* Al4CO4 [Cmc21]: r2SCAN meta-GGA cell volume per atom 12 Å³/atom; vs experiment: volume = 12.46 Å³/atom (diffraction)
* Ba2IF3 [P-3m1]: r2SCAN meta-GGA cell volume per atom 24 Å³/atom
* In3NbV2 [C2/m, #12]: DFT (PBEsol) cell volume per atom 18 Å³/atom
* C3PbSi3Sn [Pm, #6], (001) in-plane biaxial strain of -2%: DFT-LDA cell volume per atom 15 Å³/atom
* Rh4Zn2AlSn [P4/mmm]: r2SCAN meta-GGA cell volume per atom 14 Å³/atom
* CdCl6InNa [P312, #149]: r2SCAN meta-GGA cell volume per atom 26 Å³/atom
* InNb2Zn [P4/mmm, #123]: r2SCAN meta-GGA cell volume per atom 18 Å³/atom
* Cs3HfLa3S8 [R-3m, #166]: r²SCAN+rVV10 cell volume per atom 33 Å³/atom
* CsMoO8V2 [P-1, #2]: r²SCAN+U cell volume per atom 18 Å³/atom
* Ba2Ca7Sr3 [P2/m, #10]: r2SCAN meta-GGA cell volume per atom 51 Å³/atom
* FeGa2Mn [I4/mmm, #139]: r2SCAN meta-GGA cell volume per atom 13 Å³/atom
* AlCoPt [Cmcm, #63]: r2SCAN meta-GGA cell volume per atom 14 Å³/atom